First-principles data

Compound, Symmetry, Case, Functional, Remark, Volume per atom [Å3/atom], experiment
RuNb₅, #123, -0.8% uniaxial deformation along [100], PBEsol, -, 16.7, -
Sn₄S₃Te, #65, at 8 GPa, PBEsol, -, 22.7, -
TiRhCu₂O₆, #34, -, r2SCAN, -, 9.9, -
Sn₂AgSr₈, #12, -, r2SCAN, -, 40.4, -
NiSr₂O₂F₂, #139, -, MACE-MPA-0 (machine-learned potential), -, 15.2, -
Ir₂Rh₃Cr₃, #71, -, r2SCAN, -, 13.7, -
chalcopyrite MgSiAs₂, -, -, PBEsol, -, 23.4, -
ZnPt₃Sc₄, #123, biaxially strained by -1.6% in the (001) plane, SG4, -, 17.2, -
Na2SrThSe4, P2/m, -, r2SCAN+rVV10, -, 27.8, -
In₄AsP₃, #8, -, GFN1-xTB (tight binding), -, 26.9, -
Al₃Pt₂Ir, #123, -, r2SCAN, -, 14.1, -
ScAsS, P4/nmm, -, r2SCAN+D3(BJ)-ATM, -, 17.9, -
BiAs₃Se₆, #11, biaxially strained by -1.5% in the (001) plane, r2SCAN, -, 26.8, -
MgGeS₂, #123, -, r2SCAN+rVV10, -, 18.5, -
GaAg₂SbTe₄, #42, -, r2SCAN+rVV10, -, 31.6, -
WV₂HfN₄, #25, -, SevenNet-0 (machine-learned potential), doubtful: it relaxed to a cell whose proportions differ from the given one's by over 8%, 9.9, -
Zr₅Sb₄, #193, -, revTPSS, -, 21.9, -
Ga₂IrSc, #63, at 4.5 GPa, r2SCAN+SOC, -, 16.2, -
h-MnHoO₃, -, -, r2SCAN, -, 12.2, volume = 12.43 Å³/atom (diffraction)
Li4VO4F, Cc, -, r2SCAN, -, 11.0, -
Na₂VO₆P, #14, -, r2SCAN, -, 13.5, "volume = 13.57 Å³/atom (296 K, diffraction)"
CoPtCu5, Cm, +1% biaxial strain in the (001) plane, EAM (force field), -, 11.9, -
Ga₂MoTiGe₂, #22, -, r2SCAN, -, 15.4, -
AlPd₂Ge, #14, -, HSE06, -, 15.6, -
InAg₄, #87, -, PBEsol, -, 17.5, -
Rh2TiIn, P4/mmm, -, r2SCAN, -, 15.7, -
PdAgF₄, #12, -, r2SCAN, -, 14.8, -
HfTe2, P63mc, -, PBEsol, -, 29.3, -
CuNiPdY₃Si₃, #174, biaxially strained by -1.2% in the (0001) plane, PBEsol, -, 17.0, -
Zr₂Hf₂C₃O, #166, -, HSE06, -, 12.5, -
TaSn₂Sc₃Ca₃O₁₄, #150, at 12 GPa, SevenNet-l3i5 (machine-learned potential), -, 13.0, -
Ca₄SrBaP₂As₂, #107, -, PBEsol+D3(BJ), -, 32.6, -